DFT results

crystal	experiment	method	RPA equilibrium volume [Å³/atom]
vuagnatite (AlCaHO5Si)	volume = 9.51 Å³/atom (diffraction)	the RPA on the volume (on r2SCAN's orbitals)	9.52